| formula | space group | system | method | remark | calculated VBM–CBM gap [eV] | experiment |
|---|---|---|---|---|---|---|
| tetragonal Zn4Ga2N (zinc gallium nitride) | #141 | - | optB88-vdW | - | 0.00 | - |
| tetragonal AcSbOSe2 | #129 | - | HSE06 | - | 0.25 | - |
| hexagonal Hf3Rh2CuZn3 intermetallic | #189 | - | r2SCAN | - | 0.00 | - |
| K3BaCu7S6 | C2/m | - | r2SCAN | - | 0.35 | - |
| monoclinic SnCdCu2SeTe3 | #8 | - | r2SCAN | doubtful: the gap is so narrow that the bands may be crossed or inverted | 0.10 | - |
| cubic LiCdIrH6 (lithium cadmium iridium hydride) | #216 | - | DSH | - | 5.11 | - |
| rhombohedral CaTlSeBr | #160 | - | HSE06 | - | 2.95 | - |
| Cu2Pd3O8 | C2/m | - | HSE06 | - | 2.11 | - |
| rhombohedral ordered In0.5Al0.5Sb | #160 | biaxial ε∥ = +2%, (0001) plane | LDA | doubtful: the gap is so narrow that the bands may be crossed or inverted | 0.10 | - |
| paraelectric Al2BaO4 | - | - | DD-PBE0 | - | 7.27 | Al2BaO4 (P63): optical gap 6.5 eV (roughly, at 10 K, by ultraviolet excitation spectroscopy, on a powder) |
| tetragonal Cr3Re4 intermetallic | #139 | - | MGGAC | - | 0.00 | - |
| orthorhombic CaPdF5 (calcium palladium fluoride) | #71 | - | HSE06 | - | 2.18 | - |
| monoclinic Sc6As2PSb3 | #12 | - | HSEsol+SOC | - | 0.00 | - |
| orthorhombic SrSc2O4 (strontium scandium oxide) | #63 | - | HSE06 | - | 4.47 | - |
| rhombohedral SnPb4Se2Te3 | #160 | biaxial ε∥ = -1.5%, (0001) plane | HSEsol+SOC | - | 0.00 | - |
| Y4Sb3Te | Cmmm | - | HSE06 | - | 0.00 | - |
| rhombohedral Hf2SnC (hafnium tin carbide) | #160 | - | r2SCAN | - | 0.00 | - |
| K2Cu3CoF12 | P-1 | - | r²SCAN+U | - | 1.01 | - |
| monoclinic Cd2MgSTe2 | #8 | - | HISS+SOC | - | 2.06 | - |
| rhombohedral PdZnO2 (palladium zinc oxide) | #166 | sheared by +3.6% between the [1-100] and [0001] axes | SCAN+rVV10 | - | 0.00 | - |
| rhombohedral Cs3ZnMn2Cl9 (cesium zinc manganese chloride) | #160 | - | r²SCAN+U+rVV10 | - | 3.73 | - |
| WIr | - | (110) film, about 8 Å thick ({100} on the underlying cubic axes) | LDA | - | 0.00 | - |
| hexagonal Ca2Cu3Ga6 intermetallic | #189 | - | r2SCAN | - | 0.00 | - |
| Hf4GeSiC2 | P-6m2 | - | HSE06 | - | 0.00 | - |
| tetragonal Hf24GeSi7O64 | #111 | - | HSE06 | - | 6.31 | - |
| cubic RhZn6 intermetallic | #225 | - | r2SCAN | - | 0.00 | - |
| tetragonal MnCo2Ga3 intermetallic | #123 | - | HISS | - | 0.00 | - |
| tetragonal ordered Ge0.125Si0.875 | #121 | - | HSE06 | - | 1.05 | - |
| rhombohedral SrZr4As6O24 | #148 | - | r2SCAN | - | 5.16 | - |
| orthorhombic RbZnO (rubidium zinc oxide) | #71 | - | HSE06 | - | 1.86 | - |
| MnP-type PdSi | Pnma | +1.5% uniaxial strain along [010] | optB88-vdW | - | 0.00 | unstrained PdSi (B31, Pnma): band gap 0 eV (a metal, no gap) |
| rhombohedral Sc4NiPt2Pd intermetallic | #166 | - | r2SCAN | - | 0.00 | - |